First-principles data

compound; space group; system; functional; remark; result; measured
Zn2HgCd3Te6; Cm, no. 8; +3% equibiaxial strain in (100), other strain components zero; PBEsol; -; "energy difference ΔE with respect to the unstrained lattice 15.73 meV atom⁻¹; average in-plane normal stress (+ tensile, − compressive) 2.455 GPa"; -
bixbyite In2O3; -; Zn substituting for In complexed with Sn substituting for In; HSE06; -; "total magnetic moment in charge state +1 1 Bohr magnetons; total magnetic moment in charge state 0 0 Bohr magnetons"; -
GaFeV6; Pm-3, no. 200; -; r²SCAN; -; bulk modulus B0 174 GPa; -
Bi2TbO4Br; P4/mmm, no. 123; Pb substituting for Bi, at the chemical potential limit most favorable to the defect; r²SCAN with HSE06 band edges; -; "defect formation energy at the valence band maximum (q = 0) 0.79 eV; defect formation energy at the valence band maximum (q = -1) 1.47 eV"; -
Y4Mg5Zr; P4/mmm; -; r²SCAN; metallic, and in good metals electrons carry most of the heat; "B/G ratio 1.76; speed of longitudinal sound waves 4.86 km/s; speed of sound (transverse waves) 2.76 km/s; average sound velocity 3.07 km/s; Debye temperature (ΘD) 307 K; lower limit of lattice thermal conductivity 0.65 W m⁻¹ K⁻¹"; -
Sr2SnTe2S2; P21/m; -; r²SCAN+rVV10; -; "second-order elastic constant C11 54.9 GPa; second-order elastic constant C12 21.5 GPa; second-order elastic constant C13 24.4 GPa; second-order elastic constant C22 57.1 GPa; second-order elastic constant C23 17.7 GPa; second-order elastic constant C33 73.5 GPa"; -
CdSr4S5; I4/mmm, no. 139; -; PBEsol; -; conduction-band effective mass 0.32 m_e; -
Mg2AlSn; P21/m; -; r²SCAN; -; average interband contribution to Im(ε) in the 800–2500 nm range 14; -
In2BaP2; P63/mmc, no. 194; -; r²SCAN+rVV10; -; cell volume per atom 28 Å³/atom; In2BaP2 (P21/m): volume 26.92 Å³/atom (90 K, diffraction)
tetragonal CuAlS2(101) covered by cubic PrN(100); -; -; r²SCAN+rVV10; -; "interfacial work of separation 0.808 J/m²; minimum distance across the interface d_min 1.88 Å; interface dipole -1.17 eV"; -
Ba3CdGa; Cmcm; -; r²SCAN+rVV10; -; "shear modulus μ 9 GPa; elastic modulus (E) 22 GPa"; -
BiTlS2; R-3m, no. 166; Sn substituting for Bi; r²SCAN+rVV10 with HSE06 band edges; -; "zero-phonon line (ZPL) for electron capture at q = 0 0.46 eV; Franck–Condon shift for electron capture at charge 0 0.42 eV; mean energy of the phonons coupled to electron capture by a center of charge 0 24 meV; lower limit of the Huang-Rhys parameter for electron capture at q = 0 17.4; classical nonradiative multiphonon (NMP) barrier for electron capture in charge state 0 0.00 eV"; -
(2 0 -1) Sn2TeSe3 surface; Pm, no. 6; Se-terminated, with Sn and Te beneath, from the bulk band edges; r²SCAN+rVV10; -; surface ionization potential (IP) 5.4 eV; -
Cu2CdSiSeS3; Cm; -; r²SCAN; -; "mean Cu Bader volume 14.2 Å^3; mean Cd Bader volume 19.6 Å^3; mean Si Bader volume 6.8 Å^3; mean Se Bader volume 28.6 Å^3; mean S Bader volume 25.1 Å^3"; -
Ga10CoLa2; I4/mmm, no. 139; -; r²SCAN; -; "distance between nearest gallium atoms 2.45 Å; distance between the nearest cobalt and gallium atoms 2.49 Å; distance between the nearest lanthanum and gallium atoms 3.20 Å"; -
IrYRa2O6; Fm-3m, no. 225; -; r²SCAN; -; "Curie temperature 270 K; mean-field critical temperature 344 K; paramagnetic Curie temperature θp 344 K; spin-wave bandwidth 123 meV"; -
InK3P2; Ibam, no. 72; -; r²SCAN+rVV10; -; "mean onsite force constant of the potassium atoms 31 N/m; mean onsite force constant of the indium atoms 121 N/m; mean onsite force constant of the phosphorus atoms 85 N/m"; -
YPbTlBr6; P-31c, no. 163; -; r²SCAN+rVV10; -; "electron effective mass in the ab plane 2.4 m_e; electron mass parallel to the c-axis 1.6 m_e"; -
C6H2F4O2; P21/c; +1% biaxial strain in the (010) plane; r²SCAN+D3(BJ); -; frequency of the lowest Γ-point optical mode (negative values denote imaginary frequencies) 42.08 cm⁻¹; -
SrGeSeO6; P312, no. 149; -; SevenNet-l3i5 (machine-learned potential); -; frequency of the lowest Γ-point optical mode (negative values denote imaginary frequencies) 115.9 cm⁻¹; -
Cu5Sc5O13; P1; (100) surface, ending in O over Sc, from the bulk band edges; HSE06; -; conduction band minimum below the vacuum level 6.0 eV; -
Cr11K3S18; C2/m, no. 12; -; r²SCAN; -; specific heat capacity at constant volume cV (T = 298 K) 0.559 J/(g K); -
TaCaO2N; Pmc21, no. 26; -; r²SCAN; -; "distance between the nearest tantalum and nitrogen atoms 1.91 Å; distance between the nearest tantalum and oxygen atoms 2.01 Å; distance between the nearest calcium and oxygen atoms 2.32 Å"; -
β-(Al0.125Ga0.875)2O3/β-Al1.25In0.5Ga0.25O3 heterojunction (substrate: β-Al1.25In0.5Ga0.25O3(001)); -; -; a dielectric-dependent hybrid with spin–orbit coupling; -; "CBO (β-Al1.25In0.5Ga0.25O3 − β-(Al0.125Ga0.875)2O3) 0.257 eV; calculated band gap of β-(Al0.125Ga0.875)2O3 5.146 eV; calculated band gap of β-Al1.25In0.5Ga0.25O3 5.581 eV"; -
AgKCO3; Pcca, no. 54; -; r²SCAN; -; "energy above the convex hull 0.0 meV atom⁻¹; cohesive energy per atom 4.73 eV per atom; theoretical density 3.99 g/cm³"; AgKCO3 (phase not stated): density 3.769 g/cm³
AlLa3O6; Cmc21, no. 36; -; r²SCAN; -; εs 17; -
Sc3Ta2WC6; C2/m; -; r²SCAN; -; "average Bader charge of Sc 1.72 e; average Bader charge of Ta 2.10 e; average Bader charge of W 1.86 e; average Bader charge of C -1.87 e"; -
Al2AgCuBr8; C2, no. 5; -; PBEsol; doubtful: it relaxed to a cell whose proportions differ from the given one's by over 8%; εs 5; -
Ba2GaSbO6; Fm-3m; -; r²SCAN; without LO-TO splitting; maximum zone-center phonon frequency (no LO-TO splitting) 720 cm⁻¹; -
Sn2Ni2SrBa; Cm, no. 8; SL with (m, n) = (1, 1); LDA; -; electronic density of states near the Fermi level (within about 0.4 eV) 0.587 states/eV per atom; -
Sr2FeIr4Ge3; P-4m2; +0.75% uniaxial strain along [110]; r²SCAN; -; cell volume per atom 19 Å³/atom; -
Gd2ZnPo2O14S2; P-1, no. 2; -; r²SCAN; -; maximum sphere-projected spin moment 6.85 Bohr magnetons; -